Computed values

r2SCAN meta-GGA run on BeFeGaV (F-43m, cubic) finished: L* (CIELAB colour) = 78, a* value = -1, CIELAB b* = 1, CIELAB chroma C* = 2
HSE06 hybrid DFT run on Ba2Ti7O16 (R-3) finished: calculated VBM–CBM gap = 4.01 eV
r2SCAN meta-GGA run on Cu4MnTiZn2 (P4/mmm, tetragonal) finished: electron occupation of the 3d subshell per zinc atom = 10, barycentre of the filled part of the Zn 3d band referenced to the Fermi energy = -7.38 eV
r2SCAN+rVV10 run on Ce2HfK2S6 (C2/m, monoclinic) finished: μ_0M = 0.075 T
HSEsol run on beta-O3W (Pbcn, orthorhombic), (001) biaxial strain, ε_∥ = -3%, ε_⊥ = 0 finished: m_e* = 0.40 m_0 [experimental value: unstrained O3W (P21/c): electron mass = 0.9 m_e (298 K, approximate value)]
r2SCAN meta-GGA run on CsInS2(1 1 -1) (C2/c, monoclinic) finished: surface energy per unit area = 0.36 J m⁻²
r2SCAN meta-GGA run on hexagonal O3Sm2 (P-3m1, trigonal) (remark: without LO-TO splitting) finished: highest optical phonon frequency at Γ = 482 cm^-1 [experimental value: O3Sm2 (Ia-3): highest zone-centre phonon = 554 cm⁻¹ (powder, Raman)]
r2SCAN+SOC run on AsFeNi6 (P4/mmm, tetragonal) finished: spin magnetisation = 0.88 T
r2SCAN meta-GGA run on Ge2Hf2NbTa (Immm, orthorhombic) finished: bare intraband plasma frequency ħω_p = 4.43 eV, minimum Drude plasma frequency over polarization directions = 3.88 eV, lowest plasmon energy = 19.37 eV, total solar absorptance of an opaque surface = 44 %, luminous transmittance of a 10 nm thick film = 21 %, width of the photon-energy range with hyperbolic dispersion = 0.00 eV
PET-MAD-S 1.6 (machine-learned potential) run on Cs3NaS (Pm-3m, cubic) finished: bulk modulus = 8 GPa
r2SCAN meta-GGA run on Nb5Ta11 (Pm, monoclinic) finished: elastic stiffness constant C46 = -0.3 GPa
AMSET without the carriers' screening of phonons (r2SCAN's bands fitted to HSE06's, with spin-orbit coupling) run on Cu2Al2Te3S (C2) finished: Seebeck coefficient calculated with AMSET at 900 K and an electron concentration of 10¹⁹ cm⁻³ = -302 uV/K, intrinsic electron–polar-phonon scattering rate at 900 K = 63.2 per ps, relative contribution of polar optical phonons to electron scattering in the pure crystal at 900 K = 94 %